intermetallic LaTh₃ in Pm3̄m
functional: PBEsol, quasi-harmonic to first order, at constant pressure, with the electrons' part, if any
molar heat capacity Cp at room temperature using the PBEsol functional: 104.4 J/(mol K)

CuScS2 in P3m1
functional: r2SCAN, harmonic
r2SCAN first phonon gap ω_top/ω_bottom (no gap = 1): 1
r2SCAN ZPE: 39.0 meV per atom
DFT (r2SCAN) vibrational entropy at T = 298 K: 115.6 J/(mol K)

FeSbS in P2₁/c, element: Sb
functional: a learned potential, harmonic, at constant volume, on a structure that the potential relaxed and DFT didn't
lattice specific heat Cv at 298 K (harmonic phonons, ML potential): 65.4 J/(mol K)

molybdenum technetium germanide (MoTc₂Ge) in Fm3̄m, at: X
functional: r2SCAN, harmonic, at constant volume
isochoric heat capacity at 298 K from r2SCAN harmonic lattice dynamics: 94.0 J/(mol K)

L21 Ni₂TiGa, double counting: fixed, kelvin: 600
functional: PBEsol+DMFT at 600 K with a fixed double counting
spectral weight on magnetic ions normalised to the total at the poorer edge of the DMFT energy gap, assigned 0 if there is no gap or a broad band sets it: 0.0 %
electronic heat capacity coefficient by DMFT: 10.4 mJ/(mol K²)

zinc-blende magnesium selenide (MgSe)
functional: PBEsol, quasi-harmonic to first order, at constant pressure
molar heat capacity Cp at room temperature using the PBEsol functional: 46.2 J/(mol K)
expt.: MgSe (rock salt, Fm-3m): heat capacity = 47.98 J/(mol K) (298 K)

HfZr5 in P-62m
functional: a learned potential, quasi-harmonic to first order, at constant pressure, on a structure that the potential relaxed and DFT didn't
MLIP-predicted specific heat at constant pressure at room temperature: 145.2 J/(mol K)

FeB-type lanthanum monosilicide (LaSi)
functional: PBEsol
lowest Γ-point phonon frequency excluding acoustic modes (imaginary reported as negative): 79.29 1/cm
coefficient of linear expansion at room temperature averaged over the three principal axes: 8.529 ×10⁻⁶ K⁻¹
Grüneisen constant γ at room temperature: 1.175
CP(T = 300 K): 48.30 J/(mol K)
S_298.15: 68.66 J/(mol K)
expt.: linear thermal expansion coefficient = 8.3 10⁻⁶/K (293 to 793 K)

ordered In₀.₇₅Al₀.₂₅P in P4̄m2
functional: PET-OMAD-S (machine-learned potential)
lowest Γ-point phonon frequency excluding acoustic modes (imaginary reported as negative): 60.31 1/cm
coefficient of linear expansion at room temperature averaged over the three principal axes: 4.731 ×10⁻⁶ K⁻¹
Grüneisen constant γ at room temperature: 0.646
CP(T = 300 K): 44.50 J/(mol K)
S_298.15: 59.24 J/(mol K)

Sr₂CaNBi in P4/mmm
functional: PBEsol
coefficient of linear expansion at room temperature averaged over the three principal axes: 13.67 ×10⁻⁶ K⁻¹
Grüneisen constant γ at room temperature: 1.408
CP(T = 300 K): 119.15 J/(mol K)
S_298.15: 188.20 J/(mol K)

intermetallic RuAl₂ in I4/mmm
functional: PBEsol
coefficient of linear expansion at room temperature averaged over the three principal axes: 8.365 ×10⁻⁶ K⁻¹
Grüneisen constant γ at room temperature: 1.716
CP(T = 300 K): 65.67 J/(mol K)
S_298.15: 66.51 J/(mol K)
expt.: RuAl2 (orthorhombic TiSi2 type, Fddd): heat capacity = 62.01 J/(mol K) (ceramic, 300 K, laser flash)

cubic aluminium phosphide (AlP)
functional: PET-OMAD-S (machine-learned potential)
coefficient of linear expansion at room temperature averaged over the three principal axes: 2.854 ×10⁻⁶ K⁻¹
Grüneisen constant γ at room temperature: 0.423
CP(T = 300 K): 41.46 J/(mol K)
S_298.15: 42.96 J/(mol K)
expt.: linear thermal expansion coefficient = 4.5 10⁻⁶/K (zinc blende), heat capacity = 10 cal/(mol K) (298 K), standard entropy = 47.3 J/(mol K) (zincblende, 298.15 K)

CaNiH3 in Pm-3m, element: Ni
functional: r2SCAN, harmonic, at constant volume
isochoric heat capacity at 298 K from r2SCAN harmonic lattice dynamics: 63.5 J/(mol K)

ordered AgAl₀.₅In₀.₅Te₂ in I4̄
functional: PBEsol
coefficient of linear expansion at room temperature averaged over the three principal axes: 5.641 ×10⁻⁶ K⁻¹
Grüneisen constant γ at room temperature: 0.628
CP(T = 300 K): 96.20 J/(mol K)
S_298.15: 178.08 J/(mol K)

cesium barium bromide (Cs₂BaBr₄) in I4̄2d
functional: a learned potential, quasi-harmonic to first order, at constant pressure, on a structure that the potential relaxed and DFT didn't
MLIP-predicted specific heat at constant pressure at room temperature: 184.1 J/(mol K)

lanthanum antimonide (La₅Sb₃) in P6₃/mcm
functional: PBEsol, harmonic
top-to-bottom frequency ratio of the lowest-lying gap in the PBEsol phonon spectrum (1 when there is no gap): 1.05
harmonic ZPVE at the GGA-PBEsol level: 18.0 meV per atom
phonon entropy at 298 K calculated with the PBEsol functional: 364.0 J/(mol K)
harmonic Cv(298 K) from PBEsol: 196.0 J/(mol K)

rock-salt lead(II) telluride (PbTe)
functional: PET-OMAD-S (machine-learned potential)
coefficient of linear expansion at room temperature averaged over the three principal axes: 25.31 ×10⁻⁶ K⁻¹
Grüneisen constant γ at room temperature: 2.518
CP(T = 300 K): 52.22 J/(mol K)
S_298.15: 111.02 J/(mol K)
expt.: linear thermal expansion coefficient = 19.8 10⁻⁶/K (cubic, 300 K), Grüneisen parameter = 2.03 (rocksalt, X-ray diffraction), heat capacity = 50.6 J/(mol K) (single crystal), standard entropy = 110 J/(mol K) (298 K)

Ni(OH)₂ (nickel dihydroxide) in Cm
functional: harmonic phonons (r2SCAN, with PBEsol+U's Born charges)
r2SCAN first phonon gap ω_top/ω_bottom (no gap = 1): 1.22
r2SCAN ZPE: 167.3 meV per atom
DFT (r2SCAN) vibrational entropy at T = 298 K: 64.0 J/(mol K)
isochoric heat capacity at 298 K from r2SCAN harmonic lattice dynamics: 71.0 J/(mol K)
expt.: Ni(OH)2 (P-3m1): heat capacity = 82 J/(mol K) (298.15 K, low-temperature calorimetry); Ni(OH)2 (P-3m1): standard entropy = 79 J/(mol K) (298 K)

CaGdOsH6 in F-43m, element: H
functional: a learned potential, harmonic, at constant volume, on a structure that the potential relaxed and DFT didn't
lattice specific heat Cv at 298 K (harmonic phonons, ML potential): 108.9 J/(mol K)

MoSi2-type Hf2Cu in I4/mmm
functional: PET-OMAD-S (machine-learned potential)
lowest Γ-point phonon frequency excluding acoustic modes (imaginary reported as negative): 120.9 1/cm
coefficient of linear expansion at room temperature averaged over the three principal axes: 10.74 ×10⁻⁶ K⁻¹
Grüneisen constant γ at room temperature: 1.638
CP(T = 300 K): 74.16 J/(mol K)
S_298.15: 129.06 J/(mol K)

WTeO₆ in R3̄, element: Te
functional: a learned potential, harmonic, on a structure that the potential relaxed and DFT didn't
first phononic band gap edge ratio from a machine-learned interatomic potential (upper/lower, 1 when there is no gap): 1.17
EZP (ML potential): 77.6 meV per atom
MLIP vibrational entropy S_vib at 298 K: 134.4 J/(mol K)
Te-projected average phonon frequency ⟨ω⟩ (ML potential): 260 1/cm
single-axis rms vibrational amplitude of tellurium at 298 K with a machine learning interatomic potential: 0.054 Å

Y3RhAl5 in P-62m
functional: PET-MAD, by thermodynamic integration
melting temperature Tm calculated with a foundation potential: 1503 K
uMLIP-predicted latent heat of melting: 207.9 kJ/mol
volume change on melting (universal potential): 5.2 %

CsTl4F5 in P-1
functional: PET-MAD, harmonic (on a structure that the potential relaxed and DFT didn't)
first phononic band gap edge ratio from a machine-learned interatomic potential (upper/lower, 1 when there is no gap): 1
EZP (ML potential): 20.0 meV per atom
MLIP vibrational entropy S_vib at 298 K: 488 J/(mol K)
lattice specific heat Cv at 298 K (harmonic phonons, ML potential): 242 J/(mol K)

hexagonal lanthanum oxysulphide (La2O2S)
functional: PBEsol
lowest Γ-point phonon frequency excluding acoustic modes (imaginary reported as negative): 105.8 1/cm
coefficient of linear expansion at room temperature averaged over the three principal axes: 9.005 ×10⁻⁶ K⁻¹
α⊥c(300 K): 8.495 ×10⁻⁶ K⁻¹
αc at room temperature: 10.03 ×10⁻⁶ K⁻¹
Grüneisen constant γ at room temperature: 1.528
CP(T = 300 K): 111.50 J/(mol K)
expt.: linear thermal expansion coefficient = 6 10⁻⁶/K (hexagonal, single crystal, along c), linear thermal expansion coefficient = 3 10⁻⁶/K (hexagonal, single crystal, in the basal plane)